Simulation summary

Task: estimate the rev-vdW-DF2 result for cubic copper(I) nitride (remark: without LO-TO splitting).
Answer: highest-frequency Γ mode without LO–TO splitting 648 cm-1
As measured, Cu3N (cubic anti-ReO3, Pm-3m) has a highest zone-centre phonon of 629.1 cm⁻¹ (film, FTIR reflectivity and transmissivity).

Task: estimate the PBEsol result for Ti$_{4}$MoB$_{2}$HTe (I4/mcm, tetragonal).
Answer: bulk modulus 186 GPa